First-principles data

Eu1 K1 P1 Se4 (space group #62) by hybrid DFT (HSE06) -> computed lowest direct bandgap 1.60 eV; vs measured: Eu1 K1 P1 Se4 (P21/m): band gap = 1.88 eV
Al2 Ga3 In1 Sb6 (space group #8) by PET-OMAD-S (machine-learned potential) -> V/N 29.7 Å3/atom
a-(Ta$_2$O$_5$)$_{0.302}$(HfO$_2$)$_{0.561}$(Al$_2$O$_3$)$_{0.137}$ by r²SCAN+rVV10 (remark: a learned potential made the glass; this method failed its lab check; its conductivities tend to be low) -> thermal conductivity (Allen-Feldman, 100 K) 0.367 W m-1 K-1, thermal conductivity (Allen-Feldman, 150 K) 0.502 W m-1 K-1, thermal conductivity (Allen-Feldman, 200 K) 0.605 W m-1 K-1, thermal conductivity (Allen-Feldman, 250 K) 0.683 W m-1 K-1, thermal conductivity (Allen-Feldman, 400 K) 0.817 W m-1 K-1, thermal conductivity (Allen-Feldman, 500 K) 0.862 W m-1 K-1
ordered Bi$_2$Te$_{1.5}$Se$_{1.5}$ (space group #8) by r²SCAN+rVV10 -> elastic stiffness constant C$_{11}$ 32.4 GPa, elastic stiffness constant C$_{12}$ 15.8 GPa, elastic stiffness constant C$_{13}$ 19.8 GPa, elastic stiffness constant C$_{22}$ 77.9 GPa, elastic stiffness constant C$_{23}$ 22.6 GPa, elastic stiffness constant C$_{33}$ 72.0 GPa
Ba1 I6 Sr2 (space group #12) by r²SCAN+rVV10 shifted to the HSE06 gap -> refractive index at 589 nm for light polarized at 42° to a 1.90, RI at 589 nm (along b) 1.93, n(589 nm) at 46° from c 1.93
Ba3 Na1 O6 Ta1 (space group #167) by r²SCAN shifted to the HSE06 gap -> n$_{⊥c}$ (λ = 589 nm) 1.98, c-axis refractive index at 589 nm 1.97
Al2 Au2 Pr1 (space group #129) by DFT (r2SCAN) -> V/N 20.4 Å3/atom
Cu1 Ni3 Ti4 (space group #3) by DFT (r2SCAN) -> resistivity × MFP, worst axis 22.7 ×10⁻¹⁶ Ω m², transport spin polarization -11 %
Al3 As1 In3 Sb5 (space group #156) by DFT (PBEsol) -> E$_{form}$ -0.10 eV/atom
Li6LaAs3 (space group R-3m), (10-14) surface by DFT (r2SCAN) -> surface formation energy 0.61 J m-2
monoclinic ZrO$_2$ (space group #14), nearest-neighbor La$_\text{Zr}$–Nb$_\text{Zr}$ pair by hybrid DFT (HSE06) (remark: the host may rearrange around La_Zr–Nb_Zr(+2); the host may rearrange around La_Zr(+1)) -> binding energy (isolated defects minus complex) for La$_\text{Zr}$[1+] + Nb$_\text{Zr}$[1+] -> (La$_\text{Zr}$-Nb$_\text{Zr}$)[2+] 0.15 eV
PdPt4Zn2 (space group R-3m) by DFT (r2SCAN) -> interband contribution to ε$_2$ at 0.5 eV 55, interband contribution to ε$_2$ at 0.75 eV 45, interband contribution to ε$_2$ at 1 eV 49, interband contribution to ε$_2$ at 1.25 eV 32, interband contribution to ε$_2$ at 1.5 eV 25, interband contribution to ε$_2$ at 2 eV 18
Ga1 Ir1 (space group #198) by DFT (r2SCAN) -> N(E$_F$) 0.32 per eV per atom
NaN3 (space group R-3m), (10-10) surface, 6.3 Å film by DFT (PBEsol) -> surface ionisation energy 5.17 eV
Co1 Fe1 Si2 Zr1 (space group #119) by DFT (r2SCAN) -> absorption cross section per unit volume of a small sphere in water from 400 to 700 nm 15 μm²/μm³, absorption cross section per unit volume of a small sphere in water from 700 to 1350 nm 7.1 μm²/μm³
Ag6 Ga8 Sn1 (space group #148) by DFT (r2SCAN) -> 4d orbital population per Ag atom (occupied states) 9.8, DOS-weighted average of E − E$_F$ over occupied Ag 4d states -5.22 eV, 4s orbital population per Ga atom (occupied states) 1.2, DOS-weighted average of E − E$_F$ over occupied Ga 4s states -6.23 eV, 4p orbital population per Ga atom (occupied states) 2.2, DOS-weighted average of E − E$_F$ over occupied Ga 4p states -4.05 eV
Ag1 Sn6 Sr2 (space group #38) by DFT (r2SCAN) -> computed band-gap energy 0.00 eV
CrNiIr (space group Imm2) by r²SCAN + SOC -> Cr orbital moment for magnetization along the c axis 0.059 Bohr magnetons, Ni orbital moment for magnetization along the c axis 0.017 Bohr magnetons
Cd2 In3 Ti1 Zn1 (space group #12) by DFT (PBEsol) -> computed band-gap energy 0.00 eV
Dy1 Li1 Te2 (space group #164) by r²SCAN+rVV10 -> ΔE(VB1–VB2) 0.00 eV
titanium monoxide (20-1) [C2/m] deposited on strontium titanate (100) [Pm-3m] by r²SCAN+rVV10 -> minimum distance across the interface d$_{min}$ 1.95 angstrom, interfacial dipole energy -1.06 eV
Ca3BiTe (space group Cmce) by r²SCAN+rVV10 -> rms atomic displacement of calcium per Cartesian direction at 298 K 0.116 angstrom, rms atomic displacement of bismuth per Cartesian direction at 298 K 0.106 angstrom, rms atomic displacement of tellurium per Cartesian direction at 298 K 0.107 angstrom
Ba1 Ni1 O7 P2 (space group #62) by r²SCAN+rVV10 -> net magnetic moment μ 0.00 Bohr magnetons per atom
Au5 Ge1 In4 (space group #1) by DFT (r2SCAN) -> resistivity × MFP, worst axis 19.5 ×10⁻¹⁶ Ω m²